Calculated properties

Crystal; Space group; System; measured; Theory; Remark; Result
EuO; Fm-3m; -; formation enthalpy = -607.1 kJ/mol (powder, 298 K, solution microcalorimetry in HCl); GGA-PBE; -; formation enthalpy -2.79 eV atom⁻¹
Mn₂ZnGeO₆; No. 146; at 300 K; -; r²SCAN+U; -; "heat-carrier mean free path (median) 46 nm; median group velocity of heat-carrying phonons 3.6 km s⁻¹; median phonon lifetime (heat-carrying modes) 11 ps"
Au₄AgGe; No. 38; -; -; r2SCAN meta-GGA; -; "ε″ (interband, 0.5 eV) 87; ε″ (interband, 0.75 eV) 90; ε″ (interband, 1 eV) 55; ε″ (interband, 1.25 eV) 31; ε″ (interband, 1.5 eV) 24; ε″ (interband, 2 eV) 15"
FeRbIO₆; No. 149; -; -; r²SCAN+U; -; "shear modulus G 24 GPa; elastic modulus 63 GPa"
GdS2Br2; P-1; -; -; r²SCAN+rVV10; -; "EFG tensor eigenvalue Vzz for Gd 4.96 ×10²¹ V/m²; Gd-site field-gradient asymmetry parameter 0.84; Gd quadrupolar coupling magnitude 152 MHz; highest-frequency Gd NQR line 84.5 MHz"
ScOBr on PtTeS; -; -; -; r²SCAN+rVV10 with HSE06 band edges; this method failed a lab check: barrier for holes; VBO (bottom layer relative to the top layer) 1.60 eV
Ni2MnIrO8; Cmmm; -; -; r²SCAN+U; -; "nickel 3d occupation number per atom 8.1; centre of gravity of the occupied Ni 3d states with respect to the Fermi energy -3.23 eV; manganese 3d occupation number per atom 4.7; centre of gravity of the occupied Mn 3d states with respect to the Fermi energy -4.45 eV; iridium 5d occupation number per atom 6.1; centre of gravity of the occupied Ir 5d states with respect to the Fermi energy -5.20 eV"
Al₈HfY₃; No. 156; -; -; GGA-PBEsol; -; "lowest optical-branch frequency at the BZ center (negative for an imaginary mode) 96.35 cm⁻¹; phonon-limited basal-plane resistivity at 300 K 28.50 μΩ cm; c-axis electron-phonon resistivity at 300 K 43.80 μΩ cm; λ 0.269; electronic mean free path ℓ at 300 K 7.160 nm"
RuTi; No. 129; -; RuTi (Pm-3m): volume = 14.42 Å³/atom (diffraction); PET-MAD-S 1.6 (machine-learned potential); -; volume 14.9 Å3/atom
Ba₆Si₂O; No. 14; -; -; HSE06 hybrid DFT; -; "calculated minimum direct band gap 0.33 eV; calculated band gap including spin-orbit coupling 0.32 eV; calculated spin-orbit-corrected direct band-gap energy 0.32 eV"
LiMgHgSb; F-43m; on the lattice of LiMgHgBi; -; HSE06 hybrid DFT; -; "mean NN distance 3.096 angstrom; Sb-site bond length averaged over the 8 nearest neighbours 3.096 angstrom"
AgAlS₂(103)/AgInS₂(103) interface; -; -; -; r²SCAN+rVV10; -; "work of separation W_sep 1.61 J m-2; d_min across the interface 2.25 angstrom; interface dipole 0.65 eV"
LuMo6S8; R-3; -; -; r2SCAN meta-GGA; -; "shear modulus G 44.9 GPa; elastic modulus 117 GPa; Poisson coefficient 0.30; ρ 6.20 g/cm³; B 92.5 GPa; universal anisotropic index 1.9"
ordered Zr₀.₅Ti₀.₅Co; No. 123; P4/mmm order with 33% unlike pairs; -; PBEsol+DMFT; doubtful: the result may owe much to the strain of another method's geometry; "maximum dynamically screened moment of a d shell in the paramagnetic state 0.289 μ_B; effective mass enhancement 1.389"
Nb₄GeB; No. 124; -; -; r2SCAN meta-GGA; -; "volume-normalised absorption cross-section of a small spherical particle in water over 400–700 nm 11 μm²/μm³; volume-normalised absorption cross-section of a small spherical particle in water over 700–1350 nm 3.7 μm²/μm³"
MnCd₅Br₁₂; No. 12; -; -; r²SCAN+U+rVV10; -; "cadmium 4d occupation number per atom 10; Cd 4d-band center vs. VBM (occupied states) -7.29 eV; manganese 3d occupation number per atom 5.2; Mn 3d-band center vs. VBM (occupied states) -3.01 eV; bromine 4p occupation number per atom 5.6; Br 4p-band center vs. VBM (occupied states) -1.75 eV"
ε-vanadyl phosphate; No. 9; -; -; r2SCAN meta-GGA; signs depend on the cell's orientation; "second-harmonic generation coefficient d11 -19.8 pm/V; second-harmonic generation coefficient d33 -16.2 pm/V; second-harmonic generation coefficient d31 -3.77 pm/V; second-harmonic generation coefficient d32 -3.34 pm/V; second-harmonic generation coefficient d13 3.23 pm/V; second-harmonic generation coefficient d12 -2.14 pm/V"
CuCo₂Ta; No. 139; -; -; r2SCAN meta-GGA; -; "critical temperature for antiferromagnetic order 721 K; mean-field ordering temperature 842 K; Weiss temperature θW -437 K; energy span of the magnon dispersion 575 meV; spin-wave velocity along the fastest direction 150 km s⁻¹"
2Ha-tantalum diselenide; -; -; -; DFT-LDA; doubtful: a reported test of magnetic order or of stability may not show what is said of it; N(E) within ~0.4 eV of EF 0.660 states/eV per atom
MgSb₂S₄; No. 12; -; -; r²SCAN+rVV10; -; "EFG tensor eigenvalue Vzz for Mg 0.26 ×10²¹ V/m²; Mg-site field-gradient asymmetry parameter 0.76; Mg quadrupolar coupling magnitude 1.24 MHz; highest-frequency Mg NQR line 0.342 MHz; EFG tensor eigenvalue Vzz for Sb -23.1 ×10²¹ V/m²; Sb-site field-gradient asymmetry parameter 0.11"
CsRbLi4Sb2; Pmm2; -; -; HSE06 hybrid DFT; -; "calculated minimum direct band gap 1.37 eV; calculated band gap including spin-orbit coupling 1.31 eV; calculated spin-orbit-corrected direct band-gap energy 1.31 eV"
BaPdO3; P63cm; -; -; r2SCAN meta-GGA; -; "in-plane electron effective mass m*ab 4.4 m_0; electron effective mass along c 1.1 m_0"
Rb3PbNp3Se8; R-3m; -; -; r²SCAN+rVV10; -; total magnetic moment per atom 0.67 μB per atom
ordered GeTe₀.₇₅Se₀.₂₅ (010); No. 13; terminated by 2 Te, with 2 Ge beneath, from the bulk band edges; -; r²SCAN+rVV10; -; valence band maximum below the vacuum level 4.40 eV
alpha-cobalt; No. 194; -2% uniaxial strain along [1-100]; unstrained Co (hcp, P63/mmc): saturation moment per atom = 1.715 μB (0 K); GGA-PBEsol; -; total magnetic moment per atom 1.57 μB per atom
MoTiZnO₆; No. 18; -; -; r²SCANh; without LO-TO splitting; top zone-centre optical mode 939 cm⁻¹
C₂₆H₂₂N₄O₄; No. 2; -; -; r²SCAN+rVV10; -; ΔE(VB1–VB2) 0.22 eV
Pd₆CoFe; No. 123; -; -; r2SCAN meta-GGA; -; total magnetic moment per atom 0.96 μB per atom
Zn₅CuPd₆; No. 65; -; -; r2SCAN meta-GGA; -; "unscreened Drude plasma frequency ħω_p 6.61 eV; lowest bare plasma energy over all polarisations 5.65 eV; plasmonic figure of merit −ε′/ε″ at 633 nm 0.44; solar absorptance at zero transmittance 33 %; luminous transmittance of a 10 nm thick film 32 %; width of the hyperbolic region 0.00 eV"
ZnGeP₂O₈; No. 12; n-type carriers; -; r²SCAN with spin–orbit coupling; -; "(PF/τ)_max (300 K) 2.8 ×10¹⁰ W/(m K² s); (PF/τ)_max (600 K) 7.7 ×10¹⁰ W/(m K² s); (PF/τ)_max (900 K) 14 ×10¹⁰ W/(m K² s)"
KAsBrF3; P-1; -; -; r2SCAN meta-GGA; -; "energy above the convex hull 0.0 meV per atom; E_coh per atom 3.49 eV atom⁻¹; ρ 3.43 g/cm³"
Ag2MgSiS4; I-42m; -; -; r2SCAN meta-GGA; -; "one-dimensional rms displacement of Ag atoms at 298 K 0.180 angstrom; one-dimensional rms displacement of Mg atoms at 298 K 0.127 angstrom; one-dimensional rms displacement of Si atoms at 298 K 0.099 angstrom; one-dimensional rms displacement of S atoms at 298 K 0.120 angstrom"